At the PBE0@PBE level, CdCSe3 in R-3c shows a computed E_gap of 1.68 eV. At the HSEsol level, the CdHgTe2 (11-20) surface in P3m1 (film 6.9 angstroms in thickness) shows a computed lowest direct bandgap of 2.054 eV. At the PBE+D3 level, Ge9Si in I-4m2 shows a mean atomic volume of 23.5 Å³/atom. At the r2SCAN+rVV10 level, CuNaS4Sb2 in Pmn21 shows an E_form of -0.52 eV/atom. According to DFT (r2SCAN), MnFe2SiN4 in Pmn21 has a largest local moment of 3.77 Bohr magnetons, a magnetization of 0.00 T and an energetic preference for ferromagnetism over the lowest-lying alternative ordering of -526 meV per magnetic atom. At the DFT (r2SCAN) level, 3R-tantalum disulfide in R3m shows a current spin polarization (I_maj − I_min)/(I_maj + I_min) of 0.0 %, a lowest plasma frequency ωp along any direction of 0.60 eV, a largest plasma energy ħω_p along any direction of 3.70 eV, a ρλ figure of merit of 16.6 10⁻¹⁶ Ω m², a ρ × λ (best axis) of 11.2 10⁻¹⁶ Ω m² and a ρλ along the worst axis of 365.2 10⁻¹⁶ Ω m². According to DFT (r2SCAN), inverse perovskite AlCSc3 has an E_form of -0.69 eV/atom. At the r2SCAN+U level, Li4Co3O2(PO4)2 in C2 shows a ρ_calc of 3.40 g/cm³ and an E_hull (compound itself excluded from the hull) of 105 meV/atom. According to DFT (PBEsol), tetragonal PdO in P42/mmc (at 15 GPa) (remark: doubtful) has a directionally averaged linear coefficient of thermal expansion (CTE) at 300 K of 3.076 ×10⁻⁶ K⁻¹, a linear thermal expansivity normal to the c-axis at 300 K of 2.560 ×10⁻⁶ K⁻¹ and a c-axis coefficient of thermal expansion (CTE) at 300 K of 4.109 ×10⁻⁶ K⁻¹. Measurements on PdO (tetragonal, P42/mmc) at ambient pressure find a linear thermal expansion coefficient of 6.7 10⁻⁶/K (along a, 293 to 1023 K) and a linear thermal expansion coefficient of 7.7 10⁻⁶/K (along c, 293 to 1023 K). According to DFT (r2SCAN), AgAs2NaZn2 in P4/nmm (spin-restricted) has a computed smallest direct gap of 0.20 eV. According to r2SCAN+rVV10, C2N4TlY in P-3m1 has a ρ_calc of 4.82 g/cm³, an E_hull (compound itself excluded from the hull) of 158 meV/atom and an E_coh per atom of 5.68 eV/atom. At the DFT (PBE) level, cubic rhenium trioxide (pressure: 15 GPa) shows a computed E_gap of 0.00 eV. In experiments on ReO3 (Pm-3m) at ambient pressure, the band gap is 0 eV (a metal, no gap). According to PBEsol, fully quasi-harmonic, BaCsOs4P4 in P4/mmm has a full-QHA αV/3 at 300 K (PBEsol) of 11.0 ×10⁻⁶ K⁻¹. According to r2SCAN+rVV10, BrIO2Y2 in R3m has an E_form of -3.10 eV/atom. According to r2SCAN+U, F6FeMgNa in Imma has a computed smallest direct gap of 3.95 eV. According to DFT (r2SCAN), AcAgAs2 in P4/nmm has an E_hull (compound itself excluded from the hull) of 31 meV/atom and a N(EF) of 0.22 per eV per atom. At the LDA against the same mixture level, double perovskite Ba2NbO6Sc in Fm-3m (compare: mixture) shows a LDA decomposition energy (compound minus competing-phase mixture) of -89 meV/atom. At the r2SCAN+rVV10 level, CsPo2Tl in I4/mcm shows a mean atomic volume of 41.5 Å³/atom. According to r2SCAN+D4, BrIN2Ti2 in Cmcm has a net magnetic moment μ of 0.00 μ_B/atom. At the HSE06, on the structure from r2SCAN+rVV10, of the electrons alone, at long wavelengths level, Ga2MgTe4 in I-4 shows a n (HSE06) of 2.725 and a HSE06 birefringence of 0.068. According to rSCAN, omeiite (As2Os) has a direction-averaged hole mass mh (harmonic mean) of 1.060 m₀. According to DFT (r2SCAN), Co2O6SrTh in P1 has an E_form of -2.47 eV/atom. At the r2SCAN, harmonic level, full-Heusler Na2SbTl shows a frequency of the lowest-lying optic mode at the Brillouin-zone centre (r²SCAN, imaginary taken as negative) of 25 1/cm, a max. phonon frequency at q = 0 (r2SCAN, without NAC) of 159 1/cm, a lowest phonon frequency at cell-doubling wave vectors from r2SCAN (negative values denote imaginary modes) of -34 1/cm, a largest imaginary phonon frequency (r2SCAN, given as negative, 0 if none) of -34 1/cm and a r²SCAN maximum phonon frequency ω_max of 183 1/cm. At the DFT (r2SCAN) level, zinc molybdate in Fd-3m shows an electronic dielectric constant of 3.84, a lowest optical phonon frequency of 87 1/cm, a maximum phonon frequency ω_max at Γ (with NAC) of 984 1/cm and a negative-permittivity bandwidth in the 770–1250 cm⁻¹ range of 116 1/cm.